MoGe2 in Pnma; r²SCAN; shear modulus: 124 GPa; Young's modulus: 301 GPa; Poisson ratio: 0.21; density: 8.50 g/cm³; hydrostatic bulk modulus: 172 GPa; universal anisotropy index: 0.06; vs observed: MoGe2 (β, MoSi2 type, I4/mmm): density 8.91 g/cm³ (calculated from X-ray cell)
CaCr2O4 in Pmmn; r2SCAN+U; shear modulus: 70.5 GPa; Young's modulus: 182 GPa; Poisson ratio: 0.29; density: 4.22 g/cm³; hydrostatic bulk modulus: 142 GPa; universal anisotropy index: 1.3; vs observed: CaCr2O4 (Pnma): bulk modulus 183 GPa (295 K, synchrotron X-ray diffraction to 16.2 GPa); CaCr2O4 (phase not stated): density 4.8 g/cm³ (pycnometry)